Computed values

We ran r²SCAN+rVV10 on C8H12CdN10O2 (Cc) and found that its 46 component of the elastic stiffness tensor in Voigt notation is 2.9 GPa. When Sc_Ta in HfTaVSi6 (P2, no. 3) (1 in 4) is calculated with MS-B86bl (remark: doubtful: it includes the strain energy of another functional's geometry), the substitutional energy is 0.74 eV. We ran HSE06 + spin-orbit coupling on holes in Ag2AlBSe4 (I-4) and found that its thermopower S with 1e+18 carriers/cm³ at 900 K is 777 μV K⁻¹, its thermopower S with 1e+19 carriers/cm³ at 900 K is 578 μV K⁻¹, its thermopower S with 1e+20 carriers/cm³ at 900 K is 381 μV K⁻¹ and its thermopower S with 1e+21 carriers/cm³ at 900 K is 187 μV K⁻¹. In experiments on SbF3 (Ama2), the optical gap is 4.3 eV (UV-vis-NIR absorption edge). We ran r²SCAN + spin-orbit coupling on antimony trifluoride (P4/nmm, no. 129) and found that its electronic band gap at the r2SCAN+SOC level is 3.59 eV. We ran SCAN+rVV10 on a neutral Y-on-Sn antisite in La3Y2Sn3 (P63/mcm) (32-atom cell, from the pure elements) (remark: doubtful: it includes the strain energy of another functional's geometry) and found that its formation energy E_f is 2.97 eV. We ran MACE-MPA-0 (machine-learned potential) on In4AuSb4As (Imm2, no. 44) and found that its heat of formation is -0.07 eV per atom. Measurements on HfSiO4 (amorphous) find a band gap of 6.0 eV. We ran HSE06 on zircon-type hafnium silicate and found that its calculated bandgap is 7.24 eV. We ran r²SCAN on CsLaHgTe3 (Cmcm, no. 63) and found that its r2SCAN Eg w/o SOC is 1.46 eV. We ran r²SCAN+U on NiRhTaO6 (P42nm, no. 102) (at 300 K) and found that its cubic force at classical thermal amplitudes (% of harmonic) is 15, its four-phonon share of heat-carrying phonon scattering in per cent is 9 and its percent of lattice heat conduction due to interband phonon tunneling is 6. We ran PET-OMat-S (machine-learned potential) on Cs4Cd4P2BiSb (P4mm) (1 + 1 superlattice) and found that its G_Hill is 9.95 GPa, its Young's modulus E in the Hill approximation is 24.20 GPa, its C11 is 36.52 GPa, its C12 is 8.63 GPa, its C13 is 8.65 GPa and its C33 is 14.82 GPa. When ordered Na0.5Li0.5GaSe2 (I-4, no. 82) is calculated with HSE06, the calculated bandgap is 3.07 eV. When RuP2O7 (P-1) is calculated with r²SCAN, the P–O nearest-neighbor distance is 1.51 Å and the Ru–O nearest-neighbor distance is 1.94 Å. When CuMgO2 (I41/amd, no. 141) is calculated with r²SCAN, the Néel point is 186 K, the mean-field transition temperature TMF is 353 K, the Curie-Weiss temperature θCW is -176 K, the magnon band width is 332 meV and the speed of the fastest magnons is 120 km s⁻¹. When Rb2Be2Si2O7 (Pnn2, no. 34) is calculated with r²SCAN (remark: signs depend on the cell's orientation), the Pockels coefficient r13 is 0.94 pm/V, the Pockels coefficient r33 is -0.43 pm/V, the Pockels coefficient r51 is 0.42 pm/V, the Pockels coefficient r23 is -0.27 pm/V and the Pockels coefficient r42 is -0.23 pm/V. When La4P3Se (Cmmm) is calculated with r²SCAN+rVV10, the worst-axis ρ0λ is 31.3 ×10⁻¹⁶ Ω m². We ran r²SCAN on Ca3Au4In2 (C2/m) and found that its 46 component of the elastic stiffness tensor in Voigt notation is -4.5 GPa.